Computed values

compound & symmetry & case & functional & remark & result & experimental value \\
\hline
Cd$_2$PI & I$\bar{4}$2d & - & DFT-HSE06 & - & calculated least direct gap 1.99 eV; calculated band gap with spin-orbit coupling 1.85 eV & - \\
Sr(HF$_2$)F & P2$_1$/c & - & DFT-HSE06 & - & calculated least direct gap 8.93 eV; calculated band gap with spin-orbit coupling 8.92 eV & - \\
SrAg$_2$PuCl$_8$ & P$\bar{1}$ & - & DFT-HSE06 & - & calculated least direct gap 1.22 eV & - \\
SmBiW2O9 & Pnma & - & vdW-DF3-opt2 & 4f levels left out & calculated least direct gap 3.12 eV & - \\
CaCr$_2$O(PO$_4$)$_2$ & Pnma & - & DFT-HSE06 & - & calculated least direct gap 3.81 eV & - \\
double perovskite Sr$_2$CaWO$_6$ & P2$_1$/c & on the r2SCAN structure & r²SCAN0 & - & calculated least direct gap 5.73 eV & optical gap = 3.6 eV (at room temperature, from the onset of optical absorption) \\
K2NaIrH6 & Fm-3m & - & DFT-HSE06 & - & calculated least direct gap 3.89 eV; calculated band gap with spin-orbit coupling 3.53 eV; calculated least direct gap with spin-orbit coupling 3.55 eV & - \\
ZrGeTeSe$_3$ & Cmc2$_1$ & - & DFT-HSE06 & - & calculated least direct gap 1.02 eV; calculated band gap with spin-orbit coupling 0.81 eV; calculated least direct gap with spin-orbit coupling 0.92 eV & - \\
CsNiF3 & R-3m & - & DFT-HSE06 & - & calculated least direct gap 6.11 eV & - \\
Na3Sr2TaO6 & C2/m & - & DFT-HSE06 & - & calculated least direct gap 5.33 eV; calculated band gap with spin-orbit coupling 5.31 eV; calculated least direct gap with spin-orbit coupling 5.33 eV & - \\
C$_8$H$_6$Cl$_2$O$_4$ & Pnma & - & r²SCAN+rVV10 & - & calculated least direct gap 1.22 eV & - \\
CuGaTe4Cl4 & P21/c & - & DFT-HSE06 & - & calculated least direct gap 1.78 eV; calculated band gap with spin-orbit coupling 1.39 eV; calculated least direct gap with spin-orbit coupling 1.64 eV & - \\
C7H10AgClN2O4 & P-1 & - & r²SCAN+rVV10 & - & calculated least direct gap 3.00 eV & - \\
Bi$_2$TeSe$_2$ & Immm & - & DFT-HSE06 & - & calculated least direct gap 0.68 eV; calculated band gap with spin-orbit coupling 0.00 eV & Bi2TeSe2 (alloy, R-3m): band gap = 0.25 eV (ARPES at 10-80 K) \\
Ag$_2$GeTe$_2$Se & Cc & - & DFT-HSE06 & - & calculated least direct gap 1.31 eV; calculated band gap with spin-orbit coupling 1.08 eV & - \\
SrGeO$_3$ & P2$_1$2$_1$2$_1$ & - & DFT-HSE06 & - & calculated least direct gap 5.42 eV; calculated band gap with spin-orbit coupling 5.42 eV & SrGeO3 (cubic perovskite, Pm-3m): smallest direct gap = 3.5 eV, band gap = 2.8 eV \\
Rh(SO4)F & P-1 & - & DFT-HSE06 & - & calculated least direct gap 3.30 eV; calculated band gap with spin-orbit coupling 3.22 eV & - \\
CaCuCrSe$_3$ & P2$_1$/m & - & DFT-HSE06 & - & calculated least direct gap 1.12 eV & - \\
KBa2AlTe4 & Pnma & - & DFT-HSE06 & - & calculated least direct gap 3.00 eV & - \\
Na$_4$Pd$_3$O$_8$ & R$\bar{3}$m & - & DFT-HSE06 & - & calculated least direct gap 2.62 eV; calculated band gap with spin-orbit coupling 2.63 eV & - \\
Ag$_3$Hg$_2$In$_3$Te$_8$ & P$\bar{4}$ & - & r²SCANh & - & calculated least direct gap 0.73 eV; density 6.34 g/cm³; energy above competing phases 2 meV/atom & - \\
NH6AsO4 & I-42d & - & DFT-HSE06 & - & calculated least direct gap 6.18 eV; calculated band gap with spin-orbit coupling 6.18 eV & - \\
TlCuVCl$_5$ & C2/c & - & DFT-HSE06 & - & calculated least direct gap 1.79 eV; calculated band gap with spin-orbit coupling 1.76 eV & - \\
Rb$_2$PaNp$_2$Se$_6$ & C2/m & - & DFT-HSE06 & - & calculated least direct gap 1.97 eV & - \\
ZnInAlGeN4 & I-4 & - & r²SCANh & - & calculated least direct gap 2.69 eV; density 5.84 g/cm³; energy above competing phases 26 meV/atom & - \\
PdSnF$_6$ & R$\bar{3}$ & - & DFT-HSE06 & - & calculated least direct gap 4.25 eV & - \\
Er7IrI12 & R-3 & - & DFT-HSE06 & 4f levels left out & calculated least direct gap 0.95 eV & - \\
Ag$_4$Cu$_4$F$_{32}$K$_5$Tb & P4 & - & DFT-HSE06 & 4f levels left out & calculated least direct gap 3.64 eV & - \\
Zn2PtO4 & P2/c & - & DFT-HSE06 & - & calculated least direct gap 3.02 eV; calculated band gap with spin-orbit coupling 3.03 eV & - \\
RhAsS & P213 & - & DFT-HSE06 & - & calculated least direct gap 2.26 eV & - \\
α-MnC2O4·2H2O & - & - & r²SCAN+U+rVV10 & - & calculated least direct gap 2.57 eV & - \\
BaPdO$_2$ & Cmcm & - & DFT-HSE06 & - & calculated least direct gap 3.75 eV; calculated band gap with spin-orbit coupling 3.39 eV & - \\